Computed values

Within HSE, Al₂CaGe₂O₈ (P3̄) is found to have an average volume per atom of 13.8 A^3/atom. GaBNAs (Cmm2) was studied in rev-vdW-DF2, where its average volume per atom equals 17.9 A^3/atom. Within r²SCAN, Pu₃HgNa₄S₈ (R3̄m) is found to have an average volume per atom of 23.2 A^3/atom. Mn₃VNb₂ (P6₃/mmc) was studied in r²SCAN, where its average volume per atom equals 14.6 A^3/atom. In experiments on Be3ZnKF9 (P-6c2), the volume is 12.90 Å³/atom (diffraction). Be₃ZnKF₉ (P6̄c2) was studied in r²SCAN, where its average volume per atom equals 12.8 A^3/atom. Within r²SCAN+rVV10, AgIrLu₂ (Fm3̄m) is found to have an average volume per atom of 19.7 A^3/atom. Within CHGNet 0.3.0 (machine-learned potential), TiNi4Ag (F-43m) (at 10 GPa) is found to have an average volume per atom of 11.9 A^3/atom. Rh₃Zr₂Hf₃ (Immm) was studied in r²SCAN, where its average volume per atom equals 18.4 A^3/atom. In the lab, Ga2La (P6/mmm) shows a volume of 23.72 Å³/atom (293 K, diffraction). Ga₂La (P6/mmm) was studied in MACE-MPA-0 (machine-learned potential), where its average volume per atom equals 24.2 A^3/atom. Ga₂InCd₃Sb₃S₃ (Cm) was studied in optPBE-vdW, where its average volume per atom equals 29.5 A^3/atom. MoNaO₃ (Pnma) was studied in r²SCAN, where its average volume per atom equals 11.3 A^3/atom. Within DFT-LDA, AuNiCr₂ (P4/mmm) is found to have an average volume per atom of 12.3 A^3/atom. Bi₂Sr₂Se₅ (P3̄m1) was studied in r²SCAN+rVV10, where its average volume per atom equals 29.7 A^3/atom. Experimentally, BeSiN2 (Pna21) has a volume of 8.36 Å³/atom (diffraction). wurtzite-derived BeSiN₂ was studied in SCAN, where its average volume per atom equals 8.3 A^3/atom. CF₃I (Cmce) (at 1.5 GPa) was studied in rVV10, where its average volume per atom equals 17.7 A^3/atom. Within optB88-vdW, MgCaSb (I4/mmm) is found to have an average volume per atom of 26.8 A^3/atom. In the lab, CoZr2 (I4/mcm) shows a volume of 18.62 Å³/atom (diffraction). CoZr₂ (I4/mcm) was studied in HSE, where its average volume per atom equals 18.3 A^3/atom. Within r²SCAN, Au₃PdLa (P2₁/m) is found to have an average volume per atom of 20.8 A^3/atom. Within PET-MAD-S 1.6 (machine-learned potential), Tl₂BeGeTe₄ (Fmm2) is found to have an average volume per atom of 30.3 A^3/atom. Within GGA-PBEsol, AsHS₂ (Pna2₁) is found to have an average volume per atom of 18.4 A^3/atom. Within r²SCAN, Pt₄TiZr₂Hf (Pmm2) is found to have an average volume per atom of 18.4 A^3/atom. Sc₃CuO₅ (Pbam) was studied in r²SCAN+U, where its average volume per atom equals 12.0 A^3/atom. Cs2NaScBi2 (Ibam) was studied in r²SCAN+rVV10, where its average volume per atom equals 40.4 A^3/atom. In the lab, Nb4Sr5O15 (P-3c1) shows a volume of 13.30 Å³/atom (293 K, diffraction). Nb₄Sr₅O₁₅ (P3̄c1) was studied in HSE06+D3, where its average volume per atom equals 12.9 A^3/atom.